crystal & symmetry & functional & result & experiment \\
\hline
BaCu2(AsO4)2 & P-1 & r²SCAN+U & largest on-site spin moment (sphere-integrated) 0.70 μB & - \\
CaFe3F9 & P21/m & r²SCAN+U & largest on-site spin moment (sphere-integrated) 4.05 μB; average spin splitting within 1 eV below the valence band maximum 0.000 eV; mean spin-splitting energy over the first 1 eV of the unoccupied bands 0.00 eV; E(best non-AM order) − E(best AM order) 0.9 meV per magnetic atom & - \\
V₃SrO₇ & Pnma & r²SCAN+U & largest on-site spin moment (sphere-integrated) 0.71 μB; average spin splitting within 1 eV below the valence band maximum 0.000 eV; mean spin-splitting energy over the first 1 eV of the unoccupied bands 0.002 eV; E(best non-AM order) − E(best AM order) 0.0 meV per magnetic atom & - \\
MoZrPaO₆ & P-31c & r²SCAN+U & largest on-site spin moment (sphere-integrated) 1.86 μB; average spin splitting within 1 eV below the valence band maximum 0.013 eV; mean spin-splitting energy over the first 1 eV of the unoccupied bands 0.011 eV; E(best non-AM order) − E(best AM order) 0.1 meV per magnetic atom & - \\
WP₄O₁₂ & C2/c & r²SCAN+U & largest on-site spin moment (sphere-integrated) 0.92 μB & - \\
BaCuPuSe3 & Cmcm & r²SCAN+rVV10 & largest on-site spin moment (sphere-integrated) 4.80 μB & - \\
paraelectric hexagonal MnYO₃ & - & r²SCAN+U & largest on-site spin moment (sphere-integrated) 3.24 μB & MnYO3 (hexagonal ferroelectric, P63cm): ordered moment 3.09 μB (for Mn, 1.5 K, neutron powder diffraction) \\
Mn₂Mg₁₁O₁₃ & Immm & r²SCAN+U & largest on-site spin moment (sphere-integrated) 4.15 μB & - \\
Al₈Cr₃ & C2/m & r2SCAN & largest on-site spin moment (sphere-integrated) 2.89 μB & - \\
YCoSi & P4/nmm & r2SCAN & largest on-site spin moment (sphere-integrated) 0.93 μB & - \\
SnFe₄P₁₂ & Im-3 & r2SCAN & largest on-site spin moment (sphere-integrated) 0.69 μB; E(best non-AM order) − E(best AM order) -29 meV per magnetic atom & - \\
Mn₃Co₃Cu₂O₁₆ & Cm & r²SCAN+U & largest on-site spin moment (sphere-integrated) 2.62 μB & - \\
V₃PdO₉ & C2/c & r2SCAN & largest on-site spin moment (sphere-integrated) 0.55 μB; E(best non-AM order) − E(best AM order) -3.2 meV per magnetic atom & - \\
W₂CrLi₄SbO₁₂ & P1 & r²SCAN+U & largest on-site spin moment (sphere-integrated) 2.37 μB & - \\
Zr₂PdAgF₁₁ & C2/m & r2SCAN & largest on-site spin moment (sphere-integrated) 1.47 μB & - \\
Np₃MnRb₂S₈ & R3m & r²SCAN+rVV10 & largest on-site spin moment (sphere-integrated) 4.39 μB & - \\
Rb4Fe2O5 & C2/c & r²SCAN+U & largest on-site spin moment (sphere-integrated) 3.60 μB; E(best non-AM order) − E(best AM order) -82 meV per magnetic atom & - \\
In₂RhCo₂Sc₅ & P4/mbm & r2SCAN & largest on-site spin moment (sphere-integrated) 0.74 μB; average spin splitting within 1 eV below the valence band maximum 0.039 eV; mean spin-splitting energy over the first 1 eV of the unoccupied bands 0.023 eV; E(best non-AM order) − E(best AM order) 0.1 meV per magnetic atom & - \\
Bi₂Pd₂Eu & P4/nmm & r²SCAN+rVV10 & largest on-site spin moment (sphere-integrated) 6.89 μB & - \\
C₁₂H₈MnN₄S₂ & C2/c & r²SCAN+rVV10 & largest on-site spin moment (sphere-integrated) 4.02 μB & - \\
Rh₂CoHf₃ & P4/mmm & r2SCAN & largest on-site spin moment (sphere-integrated) 1.62 μB & - \\
Zr₂Hf₃Sc₄ & P3m1 & r2SCAN & largest on-site spin moment (sphere-integrated) 0.33 μB & - \\
W₂MnRbO₈ & C2/m & r²SCAN+U & largest on-site spin moment (sphere-integrated) 3.31 μB & - \\
Na3Cr2P3S12 & P21/c & r2SCAN & largest on-site spin moment (sphere-integrated) 2.72 μB; E(best non-AM order) − E(best AM order) -0.3 meV per magnetic atom & - \\